DFT results

Within PET-MAD-S 1.6 (machine-learned potential), SnPdTeSe3 (P21) (+1% [010] uniaxial strain) is found to have a V/N of 27.4 A^3/atom.

Within GGA-PBEsol, GeSnS4 (I-4) is found to have a V/N of 25.5 A^3/atom.

Within r²SCAN, SnGdGe (Cmcm) is found to have a V/N of 24.4 A^3/atom.

Nb3N2 (R-3c) was studied in r²SCAN, where its V/N equals 12.4 A^3/atom.

Ag14Ba14Sb13P (P-6) was studied in HSEsol, where its V/N equals 30.3 A^3/atom.

PtNi3La2Si3Ge (P-4m2) was studied in r2SCAN+rVV10, where its V/N equals 16.6 A^3/atom.

Ba2Cu2BiSbF2 (P4mm) was studied in SevenNet-l3i5 (machine-learned potential), where its V/N equals 24.5 A^3/atom.

trigonal Te was studied in vdW-DF-cx, where its V/N equals 32.3 A^3/atom. In the lab, Te (P3121) shows a volume of 34.00 Å³/atom (diffraction).

keatite SiO2 was studied in r²SCAN, where its V/N equals 13.6 A^3/atom. Measurements on it find a volume of 13.34 Å³/atom (diffraction).

Within r²SCAN, BaRh2B2 (I4/mmm) is found to have a V/N of 17.5 A^3/atom. When BaRh2B2 (I4/mmm) is measured, the volume is 17.24 Å³/atom (diffraction).

Within TM, CuAuSb2O2Se2 (P-4m2) is found to have a V/N of 16.7 A^3/atom.

Within rev-vdW-DF2, SnPbS2 (P21/m) is found to have a V/N of 25.1 A^3/atom.

Cr3N (P6322) (ε_biax = -4.5% in the (0001) plane) was studied in HSE12s, where its V/N equals 9.2 A^3/atom.

Ag4PdNiY6 (C2/m) was studied in MACE-MPA-0 (machine-learned potential), where its V/N equals 23.2 A^3/atom.

FeRuO4 (P21/c) was studied in r²SCAN, where its V/N equals 10.3 A^3/atom.

FeIr2 (Cmcm) was studied in r²SCAN, where its V/N equals 13.6 A^3/atom.